Computed values

Task: estimate the DFT-r2SCAN result for Sr3Ni4Ga2 (C2/m).
Answer: R at λ = 450 nm 51 %, R at λ = 550 nm 52 %, R at λ = 633 nm 54 % and R at λ = 650 nm 55 %

Q: What does r²SCAN with spin–orbit coupling give for SrZnO2 (P3121)?
A: The band gap E<sub>g</sub> including spin-orbit coupling (r2SCAN) is 2.73 eV.
As measured, SrZnO2 (Pnma) has a band gap of 3.95 eV (nanostructure, optical absorption edge).

Task: estimate the rVV10 result for rhombohedral GST124 (R3m) (+2% strain applied along the [11-20] axis) (remark: without LO-TO splitting).
Answer: highest-frequency Γ mode without LO–TO splitting 168 cm⁻¹
Experiment gives GeSb2Te4 (alloy, R-3m) a highest zone-centre phonon of 172.5 cm⁻¹ (film, Raman scattering at 633 nm).

Task: estimate the DFT-HSE06 result for an antimony substitutional on tin in tetragonal MgBeSn<sub>2</sub>As<sub>4</sub> (I-4) (2b site (0, 0, 0.5)).
Answer: donor level (0/+) above E<sub>v</sub> 1.26 eV and donor level (0/+) below E<sub>c</sub> 0.01 eV

Task: estimate the DFT-r2SCAN result for SbO(PO4) (C2/c).
Answer: electric field gradient V<sub>zz</sub> at Sb -19.4 ×10²¹ V/m², EFG asymmetry parameter η at the Sb site 0.43, magnitude of C<sub>Q</sub>(Sb) 254 MHz, highest Sb NQR frequency 73.8 MHz, electric field gradient V<sub>zz</sub> at P 1.08 ×10²¹ V/m² and EFG asymmetry parameter η at the P site 0.06

Q: What does DFT-r2SCAN give for ZnAlAsSe (R3m)?
A: The Zn root mean square displacement (1D RMSD) at 0 K is 0.048 Å, the Al root mean square displacement (1D RMSD) at 0 K is 0.052 Å, the As root mean square displacement (1D RMSD) at 0 K is 0.041 Å and the Se root mean square displacement (1D RMSD) at 0 K is 0.042 Å.

Task: estimate the DFT-r2SCAN result for Sr3Ta4O12F2 (R-3m).
Answer: cell volume per atom 14.0 Å3/atom

Q: What does DFT-HSE06 give for As vacancy in BeSnAsP (I212121)?
A: The donor level (0/+) above E<sub>v</sub> is 0.52 eV, the donor level (0/+) below E<sub>c</sub> is 0.86 eV, the acceptor level (-/0) above E<sub>v</sub> is 0.88 eV and the acceptor level (-/0) below E<sub>c</sub> is 0.50 eV.

Q: What does DFT-r2SCAN give for monoclinic La<sub>2</sub>MgIrO<sub>6</sub> (P2<sub>1</sub>/c) (remark: may be too low, without LO-TO splitting)?
A: The highest phonon frequency ω<sub>max</sub> is 699 cm⁻¹.

Q: What does DFT-r2SCAN give for tetragonal Nb<sub>8</sub>CuCd (P4mm)?
A: The ρ<sub>calc</sub> is 8.63 g/cc, the decomposition energy (negative if stable) is 55 meV per atom, the atomisation energy per atom is 5.59 eV atom⁻¹ and the DOS(E<sub>F</sub>) is 0.88 per eV per atom.

Task: estimate the DFT-r2SCAN result for monoclinic Y<sub>2</sub>IrSn<sub>2</sub> (C2/m).
Answer: elastic tensor component C<sub>11</sub> 162 GPa, elastic tensor component C<sub>12</sub> 54.8 GPa, elastic tensor component C<sub>13</sub> 53.8 GPa, elastic tensor component C<sub>22</sub> 150 GPa, elastic tensor component C<sub>23</sub> 77.5 GPa and elastic tensor component C<sub>33</sub> 134 GPa

Q: What does DFT-r2SCAN give for tetragonal Ni<sub>12</sub>CuGe<sub>3</sub> (P4/mmm)?
A: The ⟨V<sub>Bader</sub>⟩(Ni) is 10.7 Å3, the ⟨V<sub>Bader</sub>⟩(Cu) is 10.6 Å3 and the ⟨V<sub>Bader</sub>⟩(Ge) is 12.3 Å3.

Task: estimate the rVV10 result for monoclinic C<sub>6</sub>H<sub>18</sub>SSi<sub>2</sub> (C2/c) (under an applied pressure of 4 GPa).
Answer: theoretical minimum vertical band gap 4.911 eV

Q: What does r²SCAN+rVV10 give for the 237Np Mössbauer spectrum of Ba2SrNpS6 (P21/c)?
A: The Np isomer shift relative to NpAl<sub>2</sub> is -37 mm/s.

Q: What does DFT-r2SCAN give for Ba2PdPt3In4 (P-4m2)?
A: The In 5s orbital occupancy per atom is 1.4, the occupied In 5s band center relative to the Fermi level is -5.59 eV, the In 5p orbital occupancy per atom is 2.1 and the occupied In 5p band center relative to the Fermi level is -2.85 eV.

Q: What does r²SCAN+rVV10 give for triclinic C<sub>13</sub>H<sub>13</sub>BrN<sub>2</sub>O<sub>4</sub> (P-1)?
A: The heat of formation is -0.13 eV atom⁻¹.

Q: What does r²SCAN with spin–orbit coupling give for rhombohedral Nb<sub>3</sub>Co<sub>8</sub>Al (R3m)?
A: The μ₀M_spin is 0.98 T.

Q: What does DFT-r2SCAN give for BaLu2O4 (Cmcm) (at 300 K)?
A: The intragranular κ<sub>lat</sub> along the a axis (grain size 100 nm) is 7.9 W/(m K), the lattice contribution to the thermal conductivity along b within one grain of size 100 nm is 4.1 W/(m K) and the c-axis lattice thermal conductivity of a single 100 nm grain is 3.7 W/(m K).

Q: What does r²SCAN+rVV10 and r²SCAN give for monoclinic Y<sub>2</sub>Ag<sub>2</sub>Te<sub>3</sub>S (Cm) (remark: signs depend on the cell's orientation)?
A: The d31 coefficient is 3.9 pC/N, the d32 coefficient is -5.3 pC/N, the d33 coefficient is -0.3 pC/N and the d35 coefficient is -2.7 pC/N.

Q: What does r²SCAN+U give for BiFeO4 (I41md)?
A: The modulus of rigidity (G) is 75.5 GPa, the Young's modulus (Y) is 197 GPa, the Poisson's ratio σ is 0.31, the ρ<sub>calc</sub> is 7.49 g/cc, the bulk modulus −V(∂P/∂V) is 166 GPa and the elastic anisotropy index Aᵁ is 1.8.

Q: What does DFT-PBEsol give for tetragonal Au<sub>2</sub>Cu (I4/mcm)?
A: The heat of formation is 0.05 eV atom⁻¹.

Q: What does DFT-r2SCAN give for YCuAg (C2/m)?
A: The elastic tensor component C<sub>44</sub> is 48.8 GPa, the elastic tensor component C<sub>55</sub> is 32.7 GPa, the elastic tensor component C<sub>66</sub> is 38.0 GPa, the elastic tensor component C<sub>15</sub> is 2.5 GPa, the elastic tensor component C<sub>25</sub> is 7.1 GPa and the elastic tensor component C<sub>35</sub> is -2.5 GPa.

Q: What does DFT-HSE06 give for orthorhombic TaIrSi (Pnma)?
A: The D(E) averaged from about 0.4 eV below to about 0.4 eV above E<sub>F</sub> is 0.174 states/eV per atom.

Task: estimate the HSE06+BSE result for orthorhombic PbFBr (Cmcm) (initially P21/m).
Answer: binding energy of the first direct exciton 0.651 eV, photon energy of the first optically allowed exciton resonance 3.128 eV and refractive index at 589 nm including excitonic effects 2.570

Q: What does r²SCAN+rVV10 give for P-3m1 NiTe2(0001) on R-3m Bi(0001)?
A: The W<sub>sep</sub> is 0.47 J m-2, the shortest nearest-neighbour distance across the interface is 3.19 Å and the contact potential difference V<sub>CPD</sub> is 0.58 eV.

Q: What does DFT-r2SCAN give for orthorhombic HfVSi (Pnma)?
A: The reflectance dip wavelength is 440 nm and the reflectance at the local minimum of the reflection spectrum is 46 %.

Q: What does r²SCAN+rVV10 give for monoclinic Hg<sub>2</sub>InBi<sub>5</sub> (Cm)?
A: The density of electronic states at ε<sub>F</sub> is 0.37 per eV per atom.

Q: What does DFT-r2SCAN give for tetragonal YMnPd<sub>6</sub> (P4/mmm)?
A: The average Y Bader charge is 1.74 e, the average Mn Bader charge is 0.97 e and the average Pd Bader charge is -0.45 e.

Q: What does r²SCAN+rVV10 give for alpha-bismuth?
A: The Bi root mean square displacement (1D RMSD) at 0 K is 0.038 Å.

Task: estimate the optB88-vdW result for orthorhombic copper germanium selenide (Fdd2).
Answer: theoretical E<sub>gap</sub> 0.00 eV
Experiment gives Cu2GeSe3 (tetragonal) a band gap of 0.79 eV (77 K, photoconductivity).

Task: estimate the DFT-r2SCAN result for monoclinic In<sub>2</sub>Ga<sub>2</sub>Sn (C2/m).
Answer: magnitude of C<sub>Q</sub>(Ga) 19.4 MHz, highest Ga NQR frequency 10.2 MHz, electric field gradient V<sub>zz</sub> at Sn 2.96 ×10²¹ V/m² and EFG asymmetry parameter η at the Sn site 0.44

Task: estimate the HSE06 with spin–orbit coupling result for rhombohedral SiAsSe<sub>3</sub> (R-3).
Answer: thermoelectric power of the undoped crystal at 900 K 38 μV/K